- xenotime YPO4 [I41/amd]: PBEsol energy of formation -3.16 eV/atom
- Fe3Al2Si4 [Cmcm]: r2SCAN density 5.06 g/cm³, energy above competing phases 26 meV/atom, cohesive energy 4.68 eV/atom, states at Fermi level 0.167 per eV per atom
- La3FeAl2O9 [P4/mmm]: PBE lattice constant a 3.816 Å, lattice constant c 11.52 Å, density 6.637 g/cm³, mean distance to the nearest neighbour 2.062 Å
- carobbiite (KF): DD-r2SCANH calculated band gap 12.25 eV; vs observed: band gap 10.7 eV (rocksalt)
- RuSe2 [Pnnm]: PBEsol calculated smallest direct gap 1.052 eV
- TaNbN [P4/nmm]: r2SCAN energy of formation -0.82 eV/atom
- chalcopyrite LiGaTe2, under an applied pressure of 0.5 GPa: LDA volume 27.8 Å³/atom
- LaNi2Zn [Pnma]: PBE energy of formation -0.32 eV/atom
- Y2SbAs [I41/amd]: r2SCAN+rVV10 net moment 0.00 μB/atom
- InGaSSe [R3m], ultrathin sheet, 3-layer stack: HSE06@PBE calculated smallest direct gap 1.634 eV
- ZrOs2 [Fd-3m]: r2SCAN volume 16.8 Å³/atom; vs observed: ZrOs2 (P63/mmc): volume 16.57 Å³/atom (diffraction)
- SrAc2Sc2O7 [I4mm]: r2SCAN density 7.05 g/cm³, cohesive energy 6.69 eV/atom